Calculated properties

r²SCAN run on monoclinic ScTa5C5 (C2/m, No. 12) finished: 46 component of the elastic stiffness tensor in Voigt notation = -3.7 GPa
r2SCAN+rVV10 run on TiAl3 (101) deposited on Ir4Si5 (100) finished: work of separation (WoS) = 3.99 J/m², shortest interatomic distance across the interface = 2.39 Å, work function difference (film minus the substrate) = -0.190 eV
r2SCAN+rVV10 run on triclinic C28H28Cl2Sn2 (P-1, No. 2) finished: principal component of the electric field gradient at the tin site = 42.6 ×10²¹ V/m², EFG asymmetry parameter η at the Sn site = 0.14, principal component of the electric field gradient at the chlorine site = 15.8 ×10²¹ V/m², EFG asymmetry parameter η at the Cl site = 0.02, absolute value of the nuclear quadrupole coupling constant of chlorine = 31.2 MHz, frequency of the uppermost Cl NQR line = 15.6 MHz
r²SCAN run on rhombohedral SrGe7P12 (R-3, No. 148) finished: √⟨u_c²⟩ of Sr at 298 K = 0.144 Å, Sr RMS displacement ⊥ c at 298 K = 0.412 Å, √⟨u_c²⟩ of Ge at 298 K = 0.094 Å, Ge RMS displacement ⊥ c at 298 K = 0.084 Å, √⟨u_c²⟩ of P at 298 K = 0.095 Å, P RMS displacement ⊥ c at 298 K = 0.089 Å
r2SCAN+rVV10 run on rhombohedral Ca3Bi2Te6(0001) slab (R-3m, No. 166), top layer Te, then Bi finished: work of cleavage = 18.0 meV Å⁻², scalar surface stress ½ Tr f (positive if tensile) = 0.1 N/m
r2SCAN+rVV10 run on Ir2P (100) deposited on YN (100) finished: shortest interatomic distance across the interface = 2.27 Å, interfacial dipole energy = 2.21 eV
r²SCAN run on tetragonal Na2AuPO4 (I-42m, No. 121), on the lattice of Na2AgPO4 finished: minimum optical phonon frequency ω_min at the Γ point (imaginary modes negative) = -86.23 cm-1, relative permittivity ε_r (electronic contribution, averaged over directions) = 3.400, directionally averaged long-wavelength refractive index = 1.844
r2SCAN with HSE06 band edges run on monoclinic Sr4Cu2O7 (P21/c, No. 14), strontium self-interstitial (Sr_i), in equilibrium with the phases into which the crystal would decompose (remark: further charges may be stable) finished: formation energy at the VBM for charge state +2 = 2.57 eV
HSE12 run on cubic AcSCl (F-43m, No. 216), +1% biaxial strain in the (111) plane finished: minimum optical phonon frequency ω_min at the Γ point (imaginary modes negative) = 147.4 cm-1
r²SCAN run on orthorhombic HfCu6Al (Pmm2, No. 25) (remark: metallic, and in good metals electrons carry most of the heat) finished: B/G = 5.02, longitudinal speed of sound = 4.52 km s⁻¹, v_t = 1.79 km s⁻¹, average sound speed v_avg = 2.03 km s⁻¹, θ_D = 257 K, minimum lattice thermal conductivity = 0.82 W/mK
HSE run on Ba4Sr2Sn3Tc3O18 (P-1) finished: magnetization M = 0.0 Bohr magnetons per atom
r²SCAN run on monoclinic aluminum tantalate (C2/m, No. 12) finished: Raman shift of the strongest line = 945 cm-1, area percentage of the strongest Raman peak = 30, Raman efficiency (strongest line) = 170 ×10⁻⁹ per cm per sr, Raman efficiency summed over all modes = 540 ×10⁻⁹ per cm per sr, average electronic dielectric constant = 3.65
GGA-PBEsol run on rhombohedral PdMgF6 (R-3, No. 148), on the lattice of PdZnF6 (remark: without LO-TO splitting) finished: highest-frequency Γ mode without LO–TO splitting = 593 cm-1
r²SCAN run on Ca2LaZn2 (Cmcm) finished: Re(ε) at 633 nm = -8.7, imaginary permittivity ε″ at 633 nm = 13
r²SCAN run on HfFePdAl (F-43m) finished: absolute local spin moment on Fe including SOC = 1.90 Bohr magnetons
r²SCAN run on cubic Bi12SnO20 (I23, No. 197), -3.6% uniaxial strain along [111] finished: calculated band-gap energy = 2.8 eV; vs measured: unstrained Bi12SnO20 (I23): band gap = 2.86 eV (powder, 295 K, diffuse reflectance)
r2SCAN+U run on monoclinic Li4Cu3Cr3Sb2O16 (Cm, No. 8) finished: partial DOS of Cu 3d states at E_F per eV and Cu atom = 0.25, partial DOS of Cr 3d states at E_F per eV and Cr atom = 0.26, partial DOS of Sb 5s states at E_F per eV and Sb atom = 0.002, partial DOS of Sb 5p states at E_F per eV and Sb atom = 0.020, partial DOS of O 2p states at E_F per eV and O atom = 0.074
r²SCAN run on Y2Sc3Pt4 (P21/c) finished: density of states at the Fermi energy including spin-orbit interaction = 0.60 per eV per atom, cohesive energy including spin-orbit coupling = 5.78 eV atom⁻¹
r2SCAN+rVV10 run on amorphous Ti53Nb37La10 oxide (remark: a learned potential made the glass) finished: ion-clamped dielectric constant = 4.95, static relative permittivity = 31.1
r²SCAN run on monoclinic BiInGa2S6 (C2/c, No. 15), at 300 K finished: phonon thermal conductivity along the a axis = 1.0 W/mK, κ_L,b = 1.1 W/mK, κ_L,c = 1.4 W/mK
Stillinger-Weber (force field) run on rhombohedral CdHg2Zn2Se5 (R3m, No. 160), +3.6% biaxial strain in the (0001) plane (remark: without LO-TO splitting) finished: highest-frequency Γ mode without LO–TO splitting = 302 cm-1
GGA-PBEsol run on tetragonal TaMo3 (P4/nmm, No. 129) finished: density of states within about 0.2 eV of the Fermi energy = 0.444 states/eV per atom
GGA-PBEsol run on cubic ordered Mg0.75Hg0.25Se (P-43m, No. 215) finished: average volume per atom = 27 Å^3/atom
r2SCAN+D3(BJ) run on monoclinic MgAgSe2O6 (C2/m, No. 12), bismuth dopant on a selenium site (Bi_Se), 1 in 6 finished: substitution energy = 1.0 eV
r2SCAN+rVV10 with HSE06 band edges run on PtTe2 on HfSeS (remark: unreliable, as it has next to no gap) finished: conduction band offset ΔE_c (positive if lower in the bottom layer) = 0.643 eV
r²SCAN run on orthorhombic Pd7Pt2Bi2 (Imm2, No. 44) finished: optical absorption per unit volume of a small spherical particle in water between 400 and 700 nm = 16 μm²/μm³, optical absorption per unit volume of a small spherical particle in water between 700 and 1350 nm = 3.6 μm²/μm³
r2SCAN+rVV10 with dielectric-dependent hybrid r2SCAN band edges run on ZnGeP2 (100)/cubic ZnS (100) heterojunction, fit 2 (remark: not checked against measurements) finished: valence band offset ΔE_v (positive if lower in the substrate) = 1.08 eV, conduction band offset ΔE_c (positive if lower in the substrate) = -1.00 eV
HSE run on monoclinic Sr2Rh3O8 (C2/m, No. 12) finished: calculated band-gap energy = 1.6 eV
r2SCAN+SOC run on UO2F2 (R-3m), holes finished: Seebeck coefficient S at T = 900 K and doping concentration 1e+18 cm⁻³ = 797 uV/K, Seebeck coefficient S at T = 900 K and doping concentration 1e+19 cm⁻³ = 599 uV/K, Seebeck coefficient S at T = 900 K and doping concentration 1e+20 cm⁻³ = 401 uV/K, Seebeck coefficient S at T = 900 K and doping concentration 1e+21 cm⁻³ = 207 uV/K
r²SCAN run on tetragonal Zr2SiAsS2 (P-4m2, No. 115) finished: partial DOS of Zr 4d states at E_F per eV and Zr atom = 0.59, partial DOS of Si 3p states at E_F per eV and Si atom = 0.14, partial DOS of As 4s states at E_F per eV and As atom = 0.054, partial DOS of As 4p states at E_F per eV and As atom = 0.089, partial DOS of S 3p states at E_F per eV and S atom = 0.083
HSE run on ZrSiO4 (I41/amd), F on O's site next to La on Zr's site (remark: shallow levels aren't counted) finished: maximum stable defect charge q = 1 e
r²SCAN run on Sr2Ru2CP2 (C2/m) finished: Im ε_inter at ħω = 0.5 eV = 28, Im ε_inter at ħω = 0.75 eV = 19, Im ε_inter at ħω = 1 eV = 14, Im ε_inter at ħω = 1.25 eV = 15, Im ε_inter at ħω = 1.5 eV = 12, Im ε_inter at ħω = 2 eV = 13